DFT results

| crystal | symmetry | case | functional | remark | result | expt. |
|---|---|---|---|---|---|---|
| Sc3RuGaAl2Ge2 | Amm2 | - | r²SCAN | - | EFG tensor eigenvalue Vzz for Ge -5.27 ×10²¹ V/m²; Ge quadrupolar asymmetry parameter ηQ 0.65; magnitude of the Ge quadrupole coupling constant 25.0 MHz; highest pure quadrupole resonance frequency of germanium 4.01 MHz | - |
| Pt2ZnGa2 | P-3m1 | - | HSE | - | bulk modulus B 149 GPa | - |
| Hf5MoRu4 (110) | P4/mmm | slab thickness = 6.8 Å | GGA-PBEsol | - | E_vac − EF 4.52 eV | - |
| Al0.5Y0.5O1.09N0.27/GaN heterojunction | - | - | r²SCAN with hybrid band edges | a learned potential made the glass | hole injection barrier 0.17 eV | - |
| PtRh3 | Cmmm | - | PET-OMAD-S (machine-learned potential) | - | mean atomic volume 13.8 A^3/atom | - |
| Cu2NpRuO8 | Cmmm | - | HSE | - | calculated direct gap Eg^dir 0.45 eV | - |
| BaAu2GeSe2S2 | C2 | - | r²SCAN and r²SCAN+rVV10 | - | max. EO coefficient rij 7.07 pm/V; maximum electro-optic figure of merit n³r 116 pm/V; largest n³r divided by the dielectric constant along the field 8.64 pm/V | - |
| ordered Na0.8Li0.2Br | R-3m | - | r²SCAN | - | r2SCAN band gap without spin-orbit coupling 5.17 eV | - |
| Ni83Zr6P11 metallic glass (at.%) | - | - | r²SCAN | a learned potential made the glass | mass per unit volume 8.463 g/cm^3; ΔEf -0.191 eV/atom | - |
| ScTi2N2 | Immm | - | phonons alone in r²SCAN, at 300 K | - | electron MFP at 300 K from r²SCAN 5.6 nm | - |
| Al3Sc(111) on wurtzite-type AlN(10−10) | - | - | r²SCAN+rVV10 | this method failed its lab check | ideal work of separation (W_sep) 2.22 J/m2; interfacial work of adhesion (bounded above by 2γ of the metal) 2.22 J/m2; θc 61 ° | - |
| Ni2ZrS4 | P63/mmc | - | r²SCAN+rVV10 | - | calculated energy band gap 0.00 eV | - |
| Sr2Ti3O8 | C2/m | - | GW (G₀W₀@r²SCAN) | - | calculated direct gap Eg^dir 5.13 eV; quasiparticle weight at the valence band maximum 0.74; renormalisation factor Z at the conduction-band minimum 0.74; calculated band gap with SOC 4.95 eV; calculated direct band gap with SOC 5.12 eV | - |
| raspite (lead tungsten oxide) | P21/c | 300 K | r²SCAN | - | force from third-order IFCs as % of that from second-order IFCs at classical thermal displacements 14; four-phonon scattering as a percentage of all scattering of heat-carrying phonons 13; 100 × κC/(κP + κC) 22 | - |
| SrZn2WN4 | I-42m | - | r²SCAN | - | n (E ⊥ c) 2.536; n (E ∥ c) 2.587 | - |
| In4Al3P7 | Imm2 | - | r²SCAN | - | G 41 GPa; tensile modulus 104 GPa | - |
| Mo2Pd3Pt2 | C2/m | - | r²SCAN | - | bulk resistivity times mean free path along the axis where the product is largest 14.8 ×10⁻¹⁶ Ω m² | - |
| BeCdSn2SbAs3 | Cm | - | SG4 | - | lowest q = 0 optical phonon frequency ν_opt (minus sign if imaginary) 45.55 cm-1 | - |
| Cu3NiTi8S16 | R3m | - | r²SCAN | - | occupation n_3p per S atom 4.7; mean energy of the filled sulfur 3p states measured from the Fermi level -4.14 eV | - |
| TiTeSe | C2/m | - | r²SCAN+rVV10 | - | interband part of Im ε(ω) at a photon energy of 0.5 eV 14; interband part of Im ε(ω) at a photon energy of 0.75 eV 25; interband part of Im ε(ω) at a photon energy of 1 eV 27; interband part of Im ε(ω) at a photon energy of 1.25 eV 22; interband part of Im ε(ω) at a photon energy of 1.5 eV 18; interband part of Im ε(ω) at a photon energy of 2 eV 7.6 | - |
| Zn2Mg3Te5 | I-4m2 | - | r²SCAN | - | lowest q = 0 optical phonon frequency ν_opt (minus sign if imaginary) 35.23 cm-1 | - |
| Rb4Ga2S5 | P-1 | - | HSE | - | calculated direct gap Eg^dir 3.78 eV; calculated band gap with SOC 3.78 eV | - |
| Heusler TaCo2Al | - | - | SCAN+rVV10 | - | D(E) averaged from about 0.4 eV below to about 0.4 eV above EF 0.205 states/eV per atom; highest spin magnetic moment among all atomic sites 1.162 Bohr magnetons | ordered moment = 0.75 μB (for Co) |
| TaW3Mo4 | Pmmm | - | r²SCAN | - | interband part of Im ε(ω) at a photon energy of 0.5 eV 28; interband part of Im ε(ω) at a photon energy of 0.75 eV 22; interband part of Im ε(ω) at a photon energy of 1 eV 28; interband part of Im ε(ω) at a photon energy of 1.25 eV 34; interband part of Im ε(ω) at a photon energy of 1.5 eV 34; interband part of Im ε(ω) at a photon energy of 2 eV 23 | - |